r2SCAN run on monoclinic yttrium oxide [C2/m, No. 12] finished: bulk modulus = 154 GPa [experiment: bulk modulus = 155 GPa (powder, pressure-volume equation of state)]
r2SCAN run on AlZn [P4/nmm, No. 129] finished: bulk modulus = 91 GPa
r2SCAN run on Cu3Au-type InMg₃ finished: bulk modulus = 45 GPa
r2SCAN run on TaTi₄C₄ [I4/m, No. 87] finished: bulk modulus = 227 GPa
PBEsol run on CdPb₃STe₃ [Amm2, No. 38] finished: bulk modulus = 33 GPa
MACE-MPA-0 (machine-learned potential) run on SnPtCd₂ [Cmc2₁, No. 36] finished: bulk modulus = 70 GPa
HSE06 run on MoV₃Ti₂ [R3̄m, No. 166] finished: bulk modulus = 183 GPa
r2SCAN+rVV10 run on IrSr₂Si [R3m, No. 160] finished: bulk modulus = 36 GPa
r2SCAN run on Al₂BaC₂ [P3̄m1, No. 164] finished: bulk modulus = 111 GPa
r2SCAN+D3 run on zinc-blende cadmium selenide finished: bulk modulus = 54 GPa [experiment: CdSe (P63mc): bulk modulus = 53 GPa]
r2SCAN+rVV10 run on Pt2S3 [R-3m] finished: bulk modulus = 59 GPa
MACE-MPA-0 (machine-learned potential) run on ordered PbSnSe₀.₂₅Te₁.₇₅ [R3m, No. 160] finished: bulk modulus = 38 GPa
r2SCAN+rVV10 run on dibarium nitride (Ba₂N) [I4/mcm, No. 140] finished: bulk modulus = 12 GPa [experiment: Ba2N (R-3m): bulk modulus = 21 GPa (synchrotron powder XRD in a diamond-anvil cell at room temperature)]
r2SCAN run on AgCuScF6 [C2/c] finished: bulk modulus = 43 GPa
r2SCAN run on zirconium pyroarsenate (ZrAs₂O₇) [P2₁/c, No. 14] finished: bulk modulus = 16 GPa
r2SCAN run on Mn3Co8Si5 [Pm-3m] finished: bulk modulus = 238 GPa